Simulation summary

| compound | space group | case | theory | remark | result | expt. |
|---|---|---|---|---|---|---|
| CeNiZn | P-62m | - | r2SCAN | - | product of resistivity and electron mean free path along the least favourable axis 25.4 ×10⁻¹⁶ Ω m²; degree of spin polarization of the current -41 % | - |
| GaCu2BS4 | I-42m | (102) surface | r²SCAN+rVV10 | - | E_surf 0.6 J/m^2 | - |
| C18H12CrN3O2 | P-1 | - | r²SCAN+rVV10 | - | E_above_hull 242 meV/atom; cohesive energy 5.41 eV atom⁻¹; ρ 1.68 g/cc | - |
| Al2InP3 | Cc | free holes | HSE06 + SOC | - | thermoelectric power at 600 K and a carrier density of 1e+18 cm⁻³ 663 uV/K; thermoelectric power at 600 K and a carrier density of 1e+19 cm⁻³ 466 uV/K; thermoelectric power at 600 K and a carrier density of 1e+20 cm⁻³ 274 uV/K; thermoelectric power at 600 K and a carrier density of 1e+21 cm⁻³ 109 uV/K | - |
| Co3MnO8 | R-3m | - | r²SCAN + SOC | - | MAE density 0.37 MJ/m³; magnetocrystalline anisotropy energy 0.070 meV per magnetic atom | - |
| lanthanum phosphate | P2_1/c | - | r²SCAN+D3 | - | formation energy from the elements -3.3 eV atom⁻¹ | formation enthalpy -1912.5 kJ/mol (monoclinic, 298 K) |
| BaMgBe2B2O6F2 | P-3c1 | - | r2SCAN | - | B-site V_zz 2.71 ×10²¹ V/m²; B quadrupolar asymmetry parameter η_Q 0.00; unsigned quadrupole coupling constant (QCC) of B 2.66 MHz; maximum boron nuclear quadrupole resonance (NQR) frequency 1.33 MHz; O-site V_zz 6.16 ×10²¹ V/m²; O quadrupolar asymmetry parameter η_Q 0.79 | - |
| AuPtPdHf | I-4m2 | - | r2SCAN | - | ε″ (interband, 0.5 eV) 0.10; ε″ (interband, 0.75 eV) 1.5; ε″ (interband, 1 eV) 6.1; ε″ (interband, 1.25 eV) 8.3; ε″ (interband, 1.5 eV) 13; ε″ (interband, 2 eV) 28 | - |
| In3Pd2Ba2 | C2/m | - | r2SCAN | - | free-carrier plasma energy without interband screening 3.49 eV; lowest principal unscreened plasma frequency 2.83 eV; energy of the lowest-lying plasmon 9.94 eV; −ε′/ε″ (633 nm) 0.18; opaque-surface solar absorptance α_sol 42 %; luminous transmittance of a 10 nm thick film 32 % | - |
| NaBH4 | P42/nmc | interstitial Li | r²SCAN with HSE06 band edges | further charges may be stable | E(+/0) - E_VBM 6.33 eV; E_CBM - E(+/0) 1.29 eV | - |
| MgMnIn4Se8 | R3m | at 300 K | r²SCAN+rVV10 | - | κ_lat (a axis) 2.9 W m⁻¹ K⁻¹; κ_L,b 2.9 W m⁻¹ K⁻¹; lattice thermal conductivity κ_l in the c direction 3.0 W m⁻¹ K⁻¹ | - |
| amorphous Ti67Nb25Si8 oxide | - | - | r²SCAN+rVV10 | a learned potential made the glass; this method failed its lab check; its conductivities tend to be low | thermal conductivity (Allen-Feldman, 600 K) 1.22 W m⁻¹ K⁻¹ | - |
| ScNbSe4 | P-1 | no spin | r²SCAN+rVV10 | - | ρ 5.40 g/cc; cohesive energy 4.86 eV atom⁻¹; Fermi-level density of states 0.247 per eV per atom | - |
| Sn2Ir2Ba | I4/mmm | - | r2SCAN | - | Fermi-level density of states g(E_F) in the presence of SOC 0.77 per eV per atom | - |
| NaKSO4 | P-3m1 | electrons as charge carriers | r²SCAN + SOC | - | thermoelectric power at room temperature and a carrier density of 1e+18 cm⁻³ -413 uV/K; thermoelectric power at room temperature and a carrier density of 1e+19 cm⁻³ -222 uV/K; thermoelectric power at room temperature and a carrier density of 1e+20 cm⁻³ -73 uV/K | - |
| AlGe4 | R-3m | - | r2SCAN | - | formation energy from the elements 0.2 eV atom⁻¹ | - |
| Be4HgI10 | P1 | - | r2SCAN | - | bulk modulus K 4 GPa | - |
| Sn4FeLa2 | Amm2 | - | r2SCAN | - | magnitude of m_s(Fe) with SOC 2.65 Bohr magnetons | - |
| BeSr2As2 | Cmc2_1 | - | PBEsol | - | formation energy from the elements -0.9 eV atom⁻¹ | - |
| silicon carbide | P-6m2 | ε_[0001] = -2%, uniaxial | r²SCAN+rVV10 | - | atomic volume 14 Å^3/atom | unstrained SiC (R3m): volume 10.33 Å³/atom (diffraction) |
| FeLiSi2O6 pyroxene | C2/c | (110) surface, t_film = 12.6 Å | HLE16 | not the ground state | total magnetic moment per atom 0.5 μB/atom | - |
| Ga2HgMnSr | P4/mmm | - | vdW-DF | - | calculated band-gap energy 0.0 eV | - |
| Hf3C2P | P63/mmc | - | r2SCAN | - | Hf 5d PDOS at E_F (states/eV/Hf atom) 0.32; C 2p PDOS at E_F (states/eV/C atom) 0.078; P 3p PDOS at E_F (states/eV/P atom) 0.15 | - |
| KAuH2 | R-3m | - | PBEsol | - | Debye characteristic temperature from elastic data 103.7 K | - |
| Cr3Sc2S12 | C2/m | - | HSE06 | - | calculated band-gap energy 0.9 eV | - |
| 1T-vanadium(II) chloride | - | - | vdW-DF3-opt2 | - | μ_spin(V) 2.25 Bohr magnetons | - |
| P4/mmm BaNb4O6(001) on P-3m1 Ti2O(10-10) | - | - | r²SCAN+rVV10 | - | ideal work of separation 2.92 J/m^2; d_min (film–substrate) 1.98 Å; work function of BaNb4O6 minus that of Ti2O -0.766 eV | - |
| AlZnMn2 | P4/mmm | - | r2SCAN | - | volume scaling exponent of the magnetic moment 0.82; incompressibility K 86.1 GPa | - |
| Hf3Zr3CoGa2 | P-62m | - | r2SCAN | - | formation energy from the elements -0.4 eV atom⁻¹ | - |
| SnAgTe3 | C2/m | 119Sn Mössbauer effect | r²SCAN+rVV10 | - | chemical isomer shift of tin relative to SnO2 or CaSnO3 2.72 mm/s; quadrupole splitting ΔE_Q of Sn 0.99 mm/s; Sn-site V_zz -11.9 ×10²¹ V/m²; Sn quadrupolar asymmetry parameter η_Q 0.15 | - |
| NiMg2Y | Cmcm | - | r2SCAN | - | average Bader volume of Y 19.4 Å^3; average Bader volume of Mg 11.5 Å^3; average Bader volume of Ni 39.5 Å^3 | - |
| Ag7Zn3Ga2 | Fmmm | - | r2SCAN | - | formation energy from the elements 0.0 eV atom⁻¹ | - |